First-principles data

formula; symmetry; system; functional; result; measured
AlBa2Si3; Cm; -; optB86b-vdW; formation energy -0.44 eV/atom; -
SnMgRb2O4; P2/m; -; r²SCAN; atomic volume 14.4 A^3/atom; -
NbMo3; Cmmm; -; GGA-PBE; "near-Fermi-level density of states (DOS, window half-width ≈ 0.2 eV) 0.502 states/eV per atom; mean carrier speed at the Fermi energy 6.847 10⁵ m/s"; -
Pb5La10I2; Cm; -; r²SCAN; "ρ 7.67 g/cm^3; E_hull (compound itself excluded from the hull) 9 meV/atom; cohesive energy E_c 4.18 eV/atom; total density of states (TDOS) at E_F 0.58 per eV per atom"; -
Rh2CeB2C; I4/mmm; -; r²SCAN; atomic volume 12.5 A^3/atom; volume 12.52 Å³/atom (diffraction)
AgCaAsO4; Cmcm; -; r²SCAN; electron effective mass 0.39 m₀; -
GaZnMg; Imm2; wavelength: 300, thickness: 10; GGA-PBEsol; "yellowness (b*) -1; C* (CIE L*C*h) 1; solar absorption efficiency of a flat surface 14 %; visible light transmittance of a film 10 nm thick 11 %; spectral bandwidth of optical hyperbolicity 0.00 eV; reflectance contrast between polarisations at 300 nm 3 points"; -
Pt3Sb; I4/mmm; -; GGA-PBE; atomic volume 17.2 A^3/atom; -
Tc3Fe2RuGe2; P-4m2; -; r2SCAN, from the Fermi surface; ⟨ω_p⟩ 4.23 eV; -
Cr2SeS; C2; -; r2SCAN, averaged at 300 K; average effective mass of holes 1.35 m₀; -
Nb3CN2; I4/mmm; -; PET-OMat-S (machine-learned potential); "Hill-averaged shear modulus G_H 140.1 GPa; VRH-averaged elastic modulus E 359.2 GPa; elastic stiffness c11 476.2 GPa; elastic stiffness c12 283.8 GPa; elastic stiffness c13 109.9 GPa; elastic stiffness c33 520.5 GPa"; -
RhU2C2; I4/mmm; -; r²SCAN; "modulus of rigidity (G) 55 GPa; Young modulus 149 GPa"; -